Simulation summary

Within r2SCAN, the Mo-Mn-Ni compound MoMn2Ni9 in P4/mmm, #123 is found to have a main component V_zz of the EFG tensor at Mo of 2.33 ×10²¹ V/m², a η_Q(Mo) of 0.00, a Mo NQCC (absolute value) of 1.24 MHz, a highest Mo NQR frequency of 0.372 MHz, a main component V_zz of the EFG tensor at Mn of 0.13 ×10²¹ V/m² and a η_Q(Mn) of 0.00.
LaScMgZn in P4mm was studied in r2SCAN, where its number of 3d electrons per zinc atom in filled states equals 9.9 and its centre of gravity of the occupied Zn 3d states with respect to the Fermi energy equals -7.17 eV.
Li2ZnSiO4 in Pmn21, #31 was studied in r2SCAN, where its largest electro-optic tensor element r_ij equals 1.31 pm/V, its largest EO figure of merit n³r equals 6.44 pm/V and its max. EO figure of merit n³r/ε_r (ε_r parallel to the field) equals 0.96 pm/V.
the calcium nickel silicide Ca3Ni2Si2 in Pbcm, #57 was studied in r2SCAN, where its Bader volume averaged over Ca sites equals 14.4 Å^3, its Bader volume averaged over Ni sites equals 19.6 Å^3 and its Bader volume averaged over Si sites equals 28.1 Å^3.
Ho2SiO4Se in Pbcm was studied in r2SCAN, where its r.m.s. amplitude of vibration of oxygen parallel to the a axis at 298 K equals 0.073 Å, its root mean square displacement (RMSD) of O along the crystallographic b axis at 298 K equals 0.074 Å, its rms vibrational amplitude of oxygen in the c direction at 298 K equals 0.076 Å, its r.m.s. amplitude of vibration of selenium parallel to the a axis at 298 K equals 0.083 Å, its root mean square displacement (RMSD) of Se along the crystallographic b axis at 298 K equals 0.090 Å and its rms vibrational amplitude of selenium in the c direction at 298 K equals 0.080 Å.
Within r2SCAN, the tantalum silicide TaSi2 in Cmcm, #63 is found to have a crystal density of 8.796 g/cm³, an average nearest-neighbor distance of 2.514 Å, an a of 3.536 Å, a b-axis length of 14.23 Å, a cell length c of 3.558 Å and a ⟨d_NN⟩ (Ta site, 10-fold coordination) of 2.707 Å. When TaSi2 (C40, P6222) is measured, the density is 9.1 g/cm³.
Within r2SCAN, the Ti-Pt compound TiPt8 in I4/mmm, #139 is found to have a volume per atom of 15.2 Å3/atom. Measurements on it find a volume of 14.96 Å³/atom (diffraction).
Within r2SCAN, from the optical spectrum, orthorhombic CaVO3 is found to have a free-carrier plasma frequency ω_p of 2.26 eV.
the strontium lanthanum silicide Sr2LaSi6 in P6/mmm, #191 was studied in r2SCAN, where its bulk resistivity times mean free path along the axis where the product is largest equals 31.2 ×10⁻¹⁶ Ω m².
Within r2SCAN+rVV10, hexagonal Pr(0001) grown on trigonal BaMg2Sb2(0001) is found to have a d_min (film–substrate) of 3.20 Å and an interface dipole (ID) of 0.12 eV.
the potassium gold oxide K2AuO2 in I4/mmm, #139 was studied in HSE06, where its calculated minimum direct band gap equals 1.73 eV and its calculated SOC-corrected band gap equals 1.47 eV.
Within r2SCAN, FePd2Pt5 in I4/mmm is found to have an unscreened Drude plasma frequency ħω_p of 5.07 eV, a minimum unscreened plasma energy over polarizations of 4.03 eV, a −Re(ε)/Im(ε) at a wavelength of 633 nm of 0.67, a solar absorptance α_s (opaque) of 25 %, a luminous transmittance of a 10 nm thick film of 15 % and a hyperbolic window width of 0.00 eV.
Within HSE06, RhNiCuSi in F-43m is found to have a softest optical mode frequency at q = 0 (negative if unstable) of 187.5 cm⁻¹.
Within r2SCAN+rVV10, β′-TaRu(110) grown on hexagonal Mg(0001) is found to have a work of separation W_sep of 2.81 J/m², a d_min (film–substrate) of 2.64 Å and a contact potential difference of 0.839 eV.
the Y-Au-Zn compound YAu8Zn4 in I4/mmm, #139 was studied in r2SCAN, where its color coordinate L* equals 89, its CIELAB a* equals 1, its CIELAB yellow-blue coordinate b* equals 8 and its chroma C* equals 8.
Within r2SCAN, the Ni-Rh-Pd compound Ni2RhPd in I4/mmm, #139 is found to have an unscreened Drude plasma frequency ħω_p of 6.33 eV, a minimum unscreened plasma energy over polarizations of 5.80 eV, a −Re(ε)/Im(ε) at a wavelength of 633 nm of 0.78, a solar absorptance α_s (opaque) of 25 %, a luminous transmittance of a 10 nm thick film of 17 % and a hyperbolic window width of 0.00 eV.
the Cr-Mg compound Cr4Mg in I4/m, #87 was studied in PBEsol, where its calculated band gap equals 0.00 eV.
the lithium zinc fluoride Li4Zn2F9 in P-3c1, #165 was studied in r2SCAN, where its bulk resistivity times mean free path along the axis where the product is largest equals 71.2 ×10⁻¹⁶ Ω m² and its spin polarization P of the electric current equals -100 %.
the cesium sodium lithium selenide Cs2NaLiSe2 in Ibam, #72 was studied in r2SCAN+rVV10, where its valence-band separation E_v1 − E_v2 equals 0.00 eV.
Within r2SCAN, the sodium molybdenum fluoride Na2MoF8 in P1, #1 is found to have a volume per atom of 12.7 Å3/atom.
Within r2SCAN+rVV10 shifted to the HSE06 gap, K2ThBr4Cl2 in C2/m, #12 is found to have a refractive index for 589 nm light polarised at an angle of 24° to the a-axis of 1.76, a real part of the refractive index for E ∥ b at 589 nm of 1.80 and a refractive index at 12° from [001] at a wavelength of 589 nm of 1.80.
Within r2SCAN, the Nb-Fe compound NbFe5 in F-43m, #216 is found to have an elastic stiffness constant C11 of 283 GPa, an elastic stiffness constant C12 of 115 GPa and an elastic stiffness constant C44 of 111 GPa.
Within r2SCAN, ZnIn2SnO6 in R3 is found to have a strong optical absorption onset E_onset at 10 μm⁻¹ of 3.553 eV, a R at 589 nm of 13.63 %, a refractive index at a wavelength of 589 nm of 2.170, a 589 nm extinction coefficient of 0.016, a refractive index at a wavelength of 193 nm of 2.210 and a 193 nm extinction coefficient of 0.769.
C34H38N4O2 in P-1, #2 was studied in r2SCAN+rVV10, where its formation energy from the elements equals -0.06 eV atom⁻¹.